First-principles data

At the r²SCAN+rVV10 level, monoclinic Na3InS3 [C2/c] shows a volume of 24.6 Å³ per atom. Measurements on it find a volume of 25.03 Å³/atom (diffraction).
At the DFT-LDA level, RbCa4P2As [P4/mmm] shows a volume of 32.1 Å³ per atom.
At the MACE-MPA-0 (machine-learned potential) level, tetragonal LiHf2Ti [P4/mmm] shows a volume of 20.2 Å³ per atom.
At the r2SCAN meta-GGA level, low-pressure magnesium boron nitride shows a volume of 12.3 Å³ per atom. In experiments on Mg3BN3 (P63/mmc), the volume is 12.46 Å³/atom (diffraction).